We ran SevenNet-0 (machine-learned potential) on zinc-blende AlAs (F-43m) (+4.5% uniaxial strain along [001]) and found that its wavenumber of the lowest-lying optical phonon at the Brillouin zone centre (negative if imaginary) is 277.3 1/cm.
We ran r2SCAN on Sr2Pd3Ag (#194) and found that its mean atomic volume is 21 Å³/atom.
We ran LDA on neutral Vac_Zn (site 2 of 5) in CdZn5S6 (#156) (36-atom cell) (remark: doubtful) and found that its net magnetic moment of the simulation cell (spin only) is 0.247 Bohr magnetons and its highest spin moment of any atom is 0.039 Bohr magnetons.
When neutral Sb_Ge (site 1 of 2) in ScGe2SbTe5 (#156) (36-atom cell, from the pure elements) is calculated with rev-vdW-DF2 (remark: doubtful), the E_f is 0.8 eV.
When ScCrN2 (R-3m) is calculated with r²SCAN+rVV10, the calculated density is 5.24 g/cm^3, the ΔE vs. competing phases is -23 meV atom⁻¹ and the cohesive energy is 6.01 eV atom⁻¹.
When H|Ge2|H at +0.27% strain with 19.35×10¹² holes per cm² is calculated with LDA (charged gate), the Stark shift ΔE_g is -8 meV and the capacitance equivalent thickness is 1.69 nm.
We ran rSCAN on SrCu2O3 (#65) and found that its density of states within about 0.4 eV of the Fermi energy is 0.291 states/eV per atom.
When Y3Th2CoC2 (Pmmm) is calculated with PBEsol, at 300 K with vibrations, the vibrationally corrected PBEsol equilibrium volume at 300 K is 21.71 Å³/atom.
We ran r²SCAN+rVV10 on RuPo2 (#205) and found that its net magnetic moment μ is 0.0 μB per atom.
When WMoAgAl5 (#123) is calculated with r2SCAN, the shear modulus (VRH average) is 99.88 GPa, the aggregate Young's modulus Y (VRH) is 247.3 GPa, the C11 is 254.6 GPa, the C12 is 150.3 GPa, the C13 is 77.74 GPa and the C33 is 297.6 GPa.
We ran r2SCAN on VMoSi4 (#123) and found that its calculated density is 5.53 g/cm^3, its ΔE vs. competing phases is 36 meV atom⁻¹, its cohesive energy is 5.26 eV atom⁻¹ and its density of states at the Fermi level is 0.27 per eV per atom.
When LiPtH2 (Pmmm) is calculated with r2SCAN, the calculated density is 9.09 g/cm^3, the ΔE vs. competing phases is 129 meV atom⁻¹, the cohesive energy is 3.31 eV atom⁻¹ and the density of states at the Fermi level is 0.10 per eV per atom.
We ran PW91 on alpha-titanium (+1.5% biaxial strain in the (0001) plane) and found that its (ρλ)_ab is 11.96 10⁻¹⁶ Ω m², its (ρλ)_c is 10.78 10⁻¹⁶ Ω m², its energy relative to the unstrained structure is 3.730 meV atom⁻¹ and its average in-plane stress (tensile positive) is 2.778 GPa.
We ran PBEsol on Al2BAs3 (#119) (-1% biaxial strain in the (110) plane) and found that its relative change in the (110) interplanar spacing is 0.969 %.
When Ta2ReRu (Fm-3m) is calculated with r2SCAN, the mean atomic volume is 16 Å³/atom.
When Zn2STe (#156) (+3% biaxial strain in the (0001) plane) is calculated with SCAN, the calculated bandgap energy is 0.7 eV. In the lab, unstrained ZnS0.5Te0.5 (alloy) shows a band gap of 2.36 eV.
We ran PBEsol on YSc3In2P5N (#12) and found that its average distance from N to its 6 nearest neighbors is 2.436 Å and its average distance from P to its 6 nearest neighbors is 2.702 Å.
When tetragonal yttrium orthophosphate is calculated with PBEsol, the shear modulus (VRH average) is 63.90 GPa, the aggregate Young's modulus Y (VRH) is 167.4 GPa, the C11 is 271.1 GPa, the C12 is 31.24 GPa, the C13 is 97.66 GPa and the C33 is 364.2 GPa.
When Ti2Cu2Sn (#127) is calculated with r2SCAN, the shear modulus is 57 GPa and the tensile modulus is 151 GPa.
When YGaN2 (#156) (-1.5% biaxial strain in the (11-20) plane) is calculated with HSE06@PBE, the calculated lowest direct band-gap energy E_dir is 2.146 eV.
We ran GW (G0W0 from PBE) on tetragonal silicon disulfide (#122) (-1.5% biaxial strain in the (001) plane) and found that its calculated lowest direct band-gap energy E_dir is 4.253 eV.
When La2NiCrO6 (#2) is calculated with r²SCAN+U, the largest local moment is 1.74 Bohr magnetons and the energy advantage of parallel spin alignment over the best alternative arrangement is 9 meV per magnetic atom.
When Hf2Au (#139) (+1.6% biaxial strain in the (001) plane) is calculated with PBEsol, the mean atomic volume is 20 Å³/atom. Experimentally, unstrained Hf2Au (I4/mmm) has a volume of 20.19 Å³/atom (diffraction).
We ran r2SCAN on Cr5B3 (#140) and found that its mean atomic volume is 9 Å³/atom. In the lab, it shows a volume of 9.18 Å³/atom (diffraction).